According to PET-OMAD-S (machine-learned potential), trigonal Cd2CaP2 (P-3m1) ((0001) plane strained biaxially by +2.4%, remaining dimensions unchanged) has a strain energy per atom of 11.98 meV atom⁻¹ and an average in-plane stress (σxx + σyy)/2 (tensile > 0) of 3.505 GPa.
According to PET-MAD-S 1.6 (machine-learned potential), trigonal AlPtTi2 (P3m1) has a minimum optical phonon frequency ω_min at the Γ point (imaginary modes negative) of 87.89 cm⁻¹.
According to r²SCAN+rVV10, NaCrTe2 (P-3m1) has a ΔHf of -0.75 eV atom⁻¹.
At the DD-RSH-CAM with spin-orbit coupling level, monoclinic Hf2PbO5 (C2/m) shows a calculated DD-RSH-CAM Eg(min. direct) − Eg(fundamental) of 0.17 eV.
At the r²SCAN+rVV10 level, TlAg5CdSe4 (Cm) shows a calculated band gap of 0.43 eV.
At the r²SCAN+rVV10 level, orthorhombic CuTlO (Cmcm) shows a ΔHf of -0.54 eV atom⁻¹.
At the r²SCAN+rVV10 level, rhombohedral InRb3P2 (R-3m) shows a mass density of 3.04 g/cc, an energy above the convex hull of competing phases of 93 meV atom⁻¹ and an energy of cohesion of 2.45 eV atom⁻¹.
At the PBE+D3(BJ) level, neutral antisite Bi on the Sb sublattice (site 3 of 3) in triclinic BiSbTe3 (P1) (periodic cell with 30 atoms) shows an average nearest-neighbor outward relaxation at the defect site of 0.053 Å and a maximum host-atom displacement Δr_max of 0.076 Å.
At the PBEsol level, cubic OsHf (Pm-3m) (remark: without LO-TO splitting) shows a highest phonon wavenumber at q = 0 (without LO–TO splitting) of 158 cm⁻¹.
At the the RPA on formation and cohesion (on PBEsol's orbitals) level, LiLaSiO4 (Cc) shows a ΔEf^RPA of -3.19 eV atom⁻¹.
In the lab, NaH (Fm-3m) shows a volume of 14.53 Å³/atom (diffraction). At the PBE level, rock-salt NaH shows a volume per atom of 14.1 Å³ per atom.
According to HSE06, rhombohedral MoMn2MgO6 (R3) has a calculated band gap of 1.74 eV.
At the r²SCAN+rVV10 level, monoclinic Sn2Cs2O3 (P21) shows a conduction-band effective mass of 0.73 m0.
At the r²SCAN+D4 level, orthorhombic PSBr3 (Pnma) shows a volume per atom of 33.8 Å³ per atom.
Experimentally, Fe3N (P6322) has an ordered moment of 2 μB (powder, for Fe, SQUID magnetometry). Experimentally, Fe3N (ε, P6322) has a saturation magnetisation of 1.407 T (298 K). At the r2SCAN level, orthorhombic Fe3N (C2221) shows a maximum local magnetic moment of 2.55 μB, a magnetization of 0.00 T, a Fermi-level spin polarization magnitude of 0.0 % and an energy by which FM order is favored over the best competing order of -28 meV per magnetic atom.
At the r²SCAN, of the electrons alone, at long wavelengths level, K2SeBr2Cl4 (I4/m) shows a birefringence of 0.135 and an index of refraction of 1.948.
According to HSE06, AgNO3·H2O (C2) has a calculated Eg^dir of 4.02 eV.
At the PBE level, Li3Pd2Tl (P4/mmm) shows a ΔHf of -0.35 eV atom⁻¹.
According to PBEsol, cubic Ga3ZnPt12 (Im-3m) has a volume per atom of 14.7 Å³ per atom.
According to r²SCAN+U, rhombohedral Fe2MnNi3O8 (R-3m) has a mass density of 5.48 g/cc and an energy above the convex hull of competing phases of 1 meV atom⁻¹.
At the DD-r²SCANH with spin-orbit coupling level, tetragonal PdRb3H3 (P4/mmm) shows a calculated band gap of 2.56 eV.
At the r2SCAN level, cubic Au2MgGd (Fm-3m) shows a volume per atom of 21.0 Å³ per atom.
According to r²SCAN+U, monoclinic FeCoLiO3 (C2/c) has a mass density of 5.11 g/cc and an energy above the convex hull of competing phases of 9 meV atom⁻¹.
When MnO (manganosite, Fm-3m) is measured, the density is 5.36 g/cm³. According to r²SCAN+U, MnO (Amm2) has a mass density of 4.48 g/cc.